DFT results

r2SCAN predicts that melt-quenched amorphous Fe$_{0.72}$Si$_{0.15}$Zr$_{0.13}$ (remark: a learned potential made the glass) has a phonon heat capacity C$_{v}$(100 K) in the harmonic approximation of 0.236 J/g·K, a phonon heat capacity C$_{v}$(150 K) in the harmonic approximation of 0.320 J/g·K, a phonon heat capacity C$_{v}$(200 K) in the harmonic approximation of 0.364 J/g·K, a phonon heat capacity C$_{v}$(250 K) in the harmonic approximation of 0.389 J/g·K, a phonon heat capacity C$_{v}$(300 K) in the harmonic approximation of 0.404 J/g·K and a phonon heat capacity C$_{v}$(400 K) in the harmonic approximation of 0.420 J/g·K.
r2SCAN predicts that tetragonal MgPt$_{2}$Ag (space group No. 139) has a worst-axis resistivity scaling figure of merit ρ$_{0}$ × λ of 12.7 ×10⁻¹⁶ Ω m².
r2SCAN predicts that the (010) facet of monoclinic Pb$_{2}$ZrTiO$_{6}$ (PZT 50/50) (space group No. 8) (half a layer of O termination above Pb$_{2}$ZrTiO$_{2}$, from the bulk band edges) has a surface ionization potential (IP) of 6.35 eV.
SevenNet-0+D3(BJ) (machine-learned potential) predicts that Cd4ZnS3Te2 (space group R3m) has a lowest Γ-point phonon frequency excluding acoustic modes (imaginary reported as negative) of 16.49 cm^-1.
HSE06+D3 gives orthorhombic PF$_{3}$ (phosphorus trifluoride) (space group No. 40) (pressure: 8 GPa) a mean atomic volume of 12.4 Å^3/atom.
r2SCAN predicts that monoclinic Ta$_{4}$Nb$_{2}$C$_{5}$ (space group No. 12) has a mean atomic volume of 12.0 Å^3/atom.
r2SCAN predicts that NbFeB2 (space group Pnma) has a slope of ln(magnetic moment) vs. ln(volume) of 1.53 and a hydrostatic bulk modulus of 255 GPa.
r2SCAN+rVV10 predicts that O-site F in rhombohedral NiTiO$_{3}$ (nickel(II) titanate) (space group No. 161) (1 out of 24) (remark: not the ground state) has a total magnetic moment per cell of 15 Bohr magnetons and a maximum spin magnetic moment on a single atom of 1.647 Bohr magnetons.
r2SCAN+rVV10 gives the (0001) surface of PdPt3Se8 (space group R-3m) (ending in 4 Se over PdPt3) a Δz of surface Se (positive away from the slab center) of 0.01 Å.
r2SCAN gives Tl3AgF6 (space group C2/m) a r²SCAN energy gap without spin-orbit interaction of 2.22 eV.
r2SCAN with HSE06 band edges gives Ga-site Si in triclinic GaAl$_{3}$O$_{6}$ (space group No. 2) (growth conditions most conducive to defect formation) (remark: further charges may be stable) a formation energy at the VBM for charge state +1 of -3.04 eV and a formation energy at the VBM for charge state -1 of 9.22 eV.
r2SCAN+rVV10 predicts that TaF5 (space group C2/c) has an E above hull of 78 meV/atom, a cohesion energy of 5.54 eV/atom, a theoretical density of 5.71 g/cm3 and a formation energy with SOC of -3.407 eV/atom. Experiment gives TaF5 (C2/m) a density of 5.2 g/cm³ and a formation enthalpy of -1903 kJ/mol (at 298 K).
PBEsol predicts that monoclinic TlGaPBi (space group No. 9) has an E$_{f}$ of 0.06 eV/atom.
r2SCAN on a learned potential's paths predicts that Ir migration by the vacancy mechanism in L10 MnIr (space group P4/mmm) (path: the easiest) has an E$_{m}$ of 2.46 eV.
r2SCAN gives Zr2IrCu (space group Fm-3m) a mean Bader atomic volume of zirconium of 13.8 Å^3, a mean Bader atomic volume of iridium of 26.6 Å^3 and a mean Bader atomic volume of copper of 16.4 Å^3.
r2SCAN predicts that a defect pair of substitutional B and substitutional Bi in diamond-cubic germanium (space group No. 227) has a relative energy of the most stable configuration found at 4.01 Å separation (q = 0, closest pair set to zero) of 0.13 eV, a relative energy of the most stable configuration found at 4.71 Å separation (q = 0, closest pair set to zero) of 0.22 eV and a relative energy of the most stable configuration found at 5.68 Å separation (q = 0, closest pair set to zero) of 0.23 eV.